DFT results

| compound | symmetry | case | functional | remark | theoretical band gap [eV] | experimental value |
|---|---|---|---|---|---|---|
| InAlTeO2 | Cm | - | HSE06+D3(BJ) | - | 0.00 | - |
| tetragonal InPS4 | I-4 | - | vdW-DF3-opt2 | - | 2.15 | band gap 3.44 eV |
| NiAu2GeO4 | P2/m | - | HSE06 hybrid DFT | - | 0.92 | - |
| monoclinic ordered GaInTe2.5Se0.5 | Cm | - | rVV10 | - | 0.00 | - |
| triclinic C9H9NO2 | P-1 | +2.4% isotropic strain within the (001) plane | DD-RSH-CAM | - | 5.79 | - |
| BaCr(PO4)2 | C2/m | - | r2SCAN+U | - | 0.18 | - |
| trigonal ordered In0.875Ga0.125Se0.5S0.5 | P3m1 | +1.5% uniaxial deformation along [0001], cell otherwise fixed | HSE06+D3 | - | 1.54 | - |
| trigonal ordered Ba0.5Sr0.5V2N4 | P-31m | - | r2SCAN meta-GGA | - | 1.60 | - |
| hexagonal HfRuGe | P-62m | - | DFT-LDA | - | 0.00 | - |
| tetragonal CaNiSiGe2(100) surface | I4mm | film thickness 6.3 Å | HSE06 hybrid DFT | - | 0.00 | - |
| tetragonal CsMnP | P4/nmm | - | HSE06 hybrid DFT | - | 1.54 | - |
| triclinic Ca3Fe2Re2O12 | P1 | - | HSE06 hybrid DFT | - | 0.00 | - |
| monoclinic K2Zn(SeO4)2·6H2O | P21/c | - | HSE06 hybrid DFT | - | 6.05 | - |
| cubic Ne | Fm-3m | - | DD-r2SCANH | - | 22.73 | Ne (Fm-3m): band gap 21.58 eV (at an unstated temperature, by optical transmission, on a film) |
| rhombohedral MgRh5 | R32 | under an applied pressure of 6 GPa | r2SCAN meta-GGA | - | 0.00 | - |
| CsYZnTe3 | Cmcm | - | HSE06 hybrid DFT | - | 2.11 | - |
| TaNb4Se2S2 | C2/m | - | DFT (PBEsol) | - | 0.00 | - |
| tetragonal ordered MgGe0.5Si0.5As2 | I-4 | - | HSE06 hybrid DFT | - | 1.81 | - |
| Pa2O5 | C2/c | - | HSE06 hybrid DFT | - | 4.55 | - |
| tetragonal Rb2KTeH | P4/mmm | +1% axial strain in the [100] direction | HSE06 hybrid DFT | - | 3.22 | - |
| α′-Ag3In | Pm-3m | - | DFT (PBEsol) | - | 0.00 | - |
| orthorhombic LaZn4 | Cmcm | - | HSE06 hybrid DFT | - | 0.00 | - |
| rhombohedral Na2CaGeCl6 | R3 | under an applied pressure of 1 GPa | LMBJ | - | 4.76 | - |
| orthorhombic VMnAs2 | Pnnm | - | HSE06 hybrid DFT | - | 0.00 | - |
| CsKSe6At2 | R3 | - | PBE0 | - | 2.86 | - |
| orthorhombic Mo2Ag3Co3 | Amm2 | +3% axial strain in the [010] direction | WC | - | 0.00 | - |
| tetragonal ordered Sr0.5Ca0.5Se | P4/nmm | - | HSE06 hybrid DFT | - | 2.99 | - |
| chalcopyrite AgAlS2 | - | - | r2SCAN meta-GGA | - | 2.51 | band gap 3.13 eV (chalcopyrite) |
| Ni3Sn-type Ni3In | - | -2.4% axial strain in the [1-100] direction | HISS | doubtful: the cell isn't fully relaxed | 0.00 | unstrained Ni3In (P63/mmc): band gap 0 eV (a metal, no gap) |
| Ba3Mg4La | P4/mmm | - | HSEsol | - | 0.00 | - |
| VTi2SiC4 | P3m1 | on the lattice of WTi2SiC4 | HSE06 hybrid DFT | - | 0.00 | - |
| cubic LuCu4In | F-43m | - | TASK | - | 0.00 | - |